DFT results

Within r2SCAN meta-GGA, AgSrP (No. 194) is found to have a lattice thermal conductivity in its best direction at 300 K by the Boltzmann equation in r2SCAN of 4.05 W/(m K), a free path beyond which half of the heat is carried at 300 K by the Boltzmann equation in r2SCAN of 14.0 nm and a mean lattice thermal conductivity with one isotope of each element at 300 K by the Boltzmann equation in r2SCAN of 3.82 W/(m K).
Within r2SCAN meta-GGA, SrRhTl3 (I4mm) is found to have a net magnetic moment of 0.00 μB/atom.
BaSb₂Se₂S₂ (No. 2) was studied in r2SCAN meta-GGA, where its electronic permittivity equals 7.96, its lowest optical vibration at Γ equals 22 cm⁻¹ and its highest vibration at Γ, with the longitudinal shift equals 388 cm⁻¹.
jadeite (AlNaSi₂O₆) was studied in HSE06 hybrid DFT, where its calculated band gap equals 7.43 eV.
As measured, Fe (Im-3m) has a volume of 11.64 Å³/atom (10 K, diffraction). Within MACE-MPA-0 (machine-learned potential), Fe (No. 225) is found to have a volume of 10.3 Å³/atom.
UB₂O₆ (No. 164) was studied in r2SCAN+rVV10, where its net magnetic moment equals 0.00 μB/atom.
Within DFT (PBEsol), TcReTi (No. 164) (wavelength: 633, thickness: 10) is found to have a yellowness b* of 1, a chroma C* of 1, a share of sunlight that a flat surface absorbs of 35 %, a transmittance of daylight through a film 10 nm thick of 11 %, a width of the hyperbolic range of photon energy of 0.00 eV and a contrast of the reflectance between polarisations at 633 nm of 4 points.
Experimentally, In0.5Ga0.5N (alloy, wurtzite, P63mc) has a band gap of 1.75 eV (film, 295 K, optical absorption). Within HSE06@PBE, ordered In₀.₅Ga₀.₅N (No. 156) (biaxially strained by -3% in the (0001) plane) is found to have a calculated smallest direct gap of 1.341 eV.
RhSbS (P213) was studied in r2SCAN+rVV10, where its volume equals 18.4 Å³/atom.
Experiment gives PbS (Fm-3m) a formation enthalpy of -100.4 kJ/mol (298 K). PbS (No. 141) was studied in r2SCAN+rVV10, where its formation energy equals -0.65 eV/atom.
Mg3Sb2 (P-3m1) (-0.5% uniaxial strain along [11-20]) was studied in DFT (PBEsol), where its lowest optical phonon at the zone centre (negative if imaginary) equals 75.21 cm⁻¹.
Within r2SCAN+rVV10, BaSi₆ (No. 63) is found to have a formation energy of -0.12 eV/atom.
In experiments on Na2GeO3 (Cmc21), the density is 3.31 g/cm³ (orthorhombic). Within r2SCAN meta-GGA, Na2GeO3 (Cmc21) is found to have a density of 3.37 g/cm³, an energy above competing phases of -61 meV/atom and a cohesive energy of 4.36 eV/atom.
Within r2SCAN meta-GGA, AgYSi (No. 187) is found to have a density of 6.04 g/cm³, an energy above competing phases of 94 meV/atom and a states at Fermi level of 0.47 per eV per atom.
Within WC, the (112̄0) face of AlBAsSb (No. 160) (film thickness 5.8 Å) is found to have a surface electron affinity of 3.95 eV.
SrPtC₄N₄ (No. 88) was studied in r2SCAN meta-GGA, where its formation energy equals -0.24 eV/atom.
Be₂NiB (No. 62) was studied in DFT (PBE), where its net magnetic moment equals 0.00 μB/atom.
Within optB88-vdW, a sheet of TaSe₂ (No. 194) (4 monolayers) is found to have a cleavage energy of 0.43 J/m2.
hexagonal Li₃P was studied in HSE03, where its calculated band gap equals 1.16 eV.
Ni₈Mg (No. 123) was studied in r2SCAN meta-GGA, where its density equals 8.26 g/cm³, its energy above competing phases equals 49 meV/atom, its cohesive energy equals 4.33 eV/atom and its states at Fermi level equals 0.92 per eV per atom.
MgNiAs (F-43m) was studied in PET-OMAD-S (machine-learned potential), where its longitudinal speed of sound in a polycrystal equals 5.400 km/s, its transverse speed of sound in a polycrystal equals 2.778 km/s and its elastic Debye temperature equals 370.2 K.
Within r2SCAN meta-GGA, V₃BC (No. 63) is found to have a density of 5.80 g/cm³, a cohesive energy of 6.23 eV/atom and a states at Fermi level of 0.32 per eV per atom.
InAlP2 (P3m1) was studied in DFT (PBEsol), where its volume equals 22.8 Å³/atom.
Within r2SCAN meta-GGA, Os₅Mn₂Re (No. 38) is found to have a largest atomic moment of 2.67 μB, a magnetisation of 0.31 T, a size of the spin polarisation at Fermi level of 34 % and a lead of parallel spins over the best other order of 17 meV per magnetic atom.